DFT (PBEsol) run on PbPd5Si (space group P4/mmm, No. 123) finished: phonon-limited resistivity at 300 K = 13.4 μΩ cm
DFT (PBEsol) run on hcp Sc (space group P63/mmc) finished: phonon-limited resistivity at 300 K = 41.5 μΩ cm; vs observed: resistivity = 61 μΩ cm (hexagonal close packed, 293 K)
DFT (PBEsol) run on AuCuInSn (space group P3m1, No. 156) finished: phonon-limited resistivity at 300 K = 7.8 μΩ cm
DFT (PBEsol) run on CGaV2 MAX phase finished: phonon-limited resistivity at 300 K = 18.3 μΩ cm
DFT (r2SCAN) run on BeGeTi (space group P63/mmc, No. 194) finished: phonon-limited resistivity at 300 K = 18.5 μΩ cm
DFT (PBEsol) run on B2 GaRu, at 3 GPa finished: phonon-limited resistivity at 300 K = 10.5 μΩ cm
DFT (r2SCAN) run on γ-CMo (space group P-6m2, No. 187), at 10 GPa finished: phonon-limited resistivity at 300 K = 7.5 μΩ cm; vs observed: CMo (fcc, Fm-3m) at ambient pressure: resistivity = 49 μΩ cm
DFT (PBEsol) run on Mo2NbCN2 (space group P3m1) finished: phonon-limited resistivity at 300 K = 26.6 μΩ cm
DFT (PBEsol) run on L12 HfIr3 finished: phonon-limited resistivity at 300 K = 11.0 μΩ cm
DFT (PBEsol) run on CInTi2 (space group P63/mmc, No. 194) finished: phonon-limited resistivity at 300 K = 11.4 μΩ cm; vs observed: resistivity = 20 μΩ cm (300 K)
DFT (PBEsol) run on BaCeNi2P2 (space group P-3m1, No. 164) finished: phonon-limited resistivity at 300 K = 52.1 μΩ cm
DFT (PBEsol) run on L12 Ni3Si (remark: doubtful) finished: phonon-limited resistivity at 300 K = 36.2 μΩ cm; vs observed: resistivity = 80 μΩ cm (295 K, lower end of the range 80–90 quoted in a review's table)